Computed values

DFT (PBEsol) run on Heusler ScCu2Al finished: elastic tensor component C44 = 72.32 GPa, Voigt-Reuss-Hill Poisson ratio ν_VRH = 0.304, longitudinal sound speed in the polycrystalline material = 5.744 km/s, S-wave velocity of the polycrystalline material = 3.046 km/s, Debye temperature derived from elastic moduli = 416.4 K
HSE06@PBE run on InBPSb in R3m finished: calculated Eg^dir = 1.336 eV
AM05 run on rutile-type ZnF2, at 12 gigapascals finished: mean atomic volume = 10.7 Å3/atom; vs measured: ZnF2 (P42/mnm) at ambient pressure: volume = 11.56 Å³/atom (293 K, diffraction)
PET-OMAD-S (machine-learned potential) run on Mg3CdTe4 in P-43m finished: mean atomic volume = 33.5 Å3/atom
r2SCAN+rVV10 run on Sr3SnBr4F4 in P4mm finished: net magnetic moment μ = 0.00 μB/atom
r2SCAN meta-GGA run on Y2C2I in C2/c finished: formation energy per atom = -0.82 eV/atom
r2SCAN meta-GGA run on NiPdTe (nickel palladium telluride) in Pnma finished: crystal density = 9.66 g cm⁻³, atomization energy per atom = 3.78 eV/atom, total density of states (TDOS) at EF = 0.55 per eV per atom
DFT (PBE) run on CuMn2Cl6 (copper manganese chloride) in C2/m finished: mean atomic volume = 26.5 Å3/atom
HSE06+D3 run on NbO2Cl in P21/m finished: calculated direct band gap = 4.19 eV, crystal density = 3.72 g cm⁻³, energy above the convex hull of competing phases = 19 meV atom⁻¹
r2SCAN meta-GGA run on TlLu6Sc5O18 (thallium lutetium scandium oxide) in P21/c finished: crystal density = 8.02 g cm⁻³, energy above the convex hull of competing phases = 62 meV atom⁻¹, atomization energy per atom = 6.85 eV/atom
r2SCANh run on NaBa3BiO6 (sodium barium bismuth oxide) in R-3c finished: mean atomic volume = 17.2 Å3/atom
DFT (PBE) run on BaNi2Si2 (barium nickel silicide) in I4/mmm, (001) face, non-spin-polarized finished: work function φ = 1.39 eV
r2SCAN+rVV10 run on SnAsTe in P-3m1 finished: crystal density = 6.58 g cm⁻³, energy above the convex hull of competing phases = 124 meV atom⁻¹, atomization energy per atom = 3.07 eV/atom, total density of states (TDOS) at EF = 0.10 per eV per atom
r2SCAN meta-GGA run on LaScN2 (lanthanum scandium nitride) in R-3m (remark: without LO-TO splitting) finished: maximum zone-center phonon frequency (no LO-TO splitting) = 554 cm-1
r2SCAN meta-GGA run on SrRh2As2 in I4/mmm finished: formation energy per atom = -0.89 eV/atom
r2SCAN+rVV10 run on K4Ba2Bi2O (potassium barium bismuth oxide) in I4/mmm finished: crystal density = 4.74 g cm⁻³, energy above the convex hull of competing phases = 4 meV atom⁻¹, atomization energy per atom = 2.95 eV/atom
DFT (PBE) run on MoRe2Te4 (molybdenum rhenium telluride) in P-1 finished: net magnetic moment μ = 0.00 μB/atom
LAK run on antifluorite Mg2Si finished: mean atomic volume = 21.0 Å3/atom; vs measured: volume = 21.34 Å³/atom (diffraction)
PBE+D4 run on B2 MgAg in Pm-3m (remark: without LO-TO splitting) finished: maximum zone-center phonon frequency (no LO-TO splitting) = 209 cm-1
PBEsol on HSE06 bands + spin-orbit coupling run on antifluorite Li2Se finished: μn (directional avg., T = 300 K) = 119.6 cm2/V·s, Tr(μh)/3 at T = 300 K = 28.61 cm2/V·s
DFT (PBEsol) run on HfSnO4 (hafnium tin oxide) in Cmmm, (010) face, t_film = 10.3 Å finished: calculated VBM–CBM gap = 1.19 eV
r2SCAN+rVV10 run on K2Be2TeS4 in Cccm (remark: without LO-TO splitting) finished: maximum zone-center phonon frequency (no LO-TO splitting) = 598 cm-1
r2SCAN+rVV10 run on AgCuSe in P212121 finished: crystal density = 7.45 g cm⁻³, energy above the convex hull of competing phases = 35 meV atom⁻¹, atomization energy per atom = 3.44 eV/atom; vs measured: AgCuSe (tetragonal, P4/nmm): density = 7.91 g/cm³
r2SCAN+rVV10 run on NaSnC3 in P-3m1 finished: crystal density = 3.50 g cm⁻³, energy above the convex hull of competing phases = 36 meV atom⁻¹, atomization energy per atom = 5.62 eV/atom, total density of states (TDOS) at EF = 0.14 per eV per atom
the Bethe-Salpeter equation (on r2SCAN's bands) run on NaLi3S2 in Pmc21 finished: BSE-calculated electron–hole binding energy of the lowest-lying spin-singlet exciton = 0.396 eV, E(first non-dark singlet) − E(S1) = 0.000 meV
r2SCAN meta-GGA run on Nb8C7 (niobium carbide) in P4332 finished: flat-surface solar absorptance = 37 %, localized surface plasmon resonance quality factor −ε1/ε2 at 633 nm = 0.29, reflectance (633 nm) = 61 %, luminous transmittance in daylight (10 nm film) = 24 %, polarised reflectance contrast ΔR at 633 nm = 0 points, intermediate-to-maximum principal plasma frequency ratio = 1
PET-MAD-S 1.6+D3(BJ) (machine-learned potential) run on 2H-SiC, at 3 gigapascals finished: lowest zone-centre optic mode frequency (negative when imaginary) = 261.1 cm-1, mean κ_lat (T = 300 K) = 552.9 W m-1 K-1, κL (⊥ c, 300 K) = 588.6 W m-1 K-1, lattice contribution to the c-axis thermal conductivity at 300 K = 481.6 W m-1 K-1, average lattice thermal conductivity of the isotopically pure crystal at 300 K = 614.6 W m-1 K-1; vs measured: SiC (6H, P63mc): thermal conductivity = 4.9 W/(cm K) (single crystal, in the basal plane, 300 K, n-type, N impurity 1e17 per cm3, longitudinal heat flow); SiC (6H, P63mc) at ambient pressure: thermal conductivity = 5 W/(cm K), or 500 W/(m K) (300 K), thermal conductivity = 273 W/(m K) (single crystal, along c, 300 K, semi-insulating)
PBE0 run on LiCdPS4 in I-4 finished: calculated VBM–CBM gap = 4.73 eV
r2SCAN meta-GGA run on TaNb2Au2 intermetallic in I4/mmm, non-spin-polarized finished: K0 = 194 GPa
r2SCAN+U run on CsMnVO4 in I-4 finished: maximum local magnetic moment = 3.94 μ_B, magnetization = 0.00 T, energy change from FM to the most stable non-FM ordering = -5.8 meV per magnetic atom
PET-OMat-S (machine-learned potential) run on hexagonal NiSb, at 20 gigapascals finished: lowest zone-centre optic mode frequency (negative when imaginary) = 170.6 cm-1
r2SCAN+rVV10, for the best-conducting or the mean polarisation run on Lu5Hg2N5 in I4/mmm finished: lowest plasmon excitation energy (polarization-averaged or polarized along the best-conducting direction) = 0.65 eV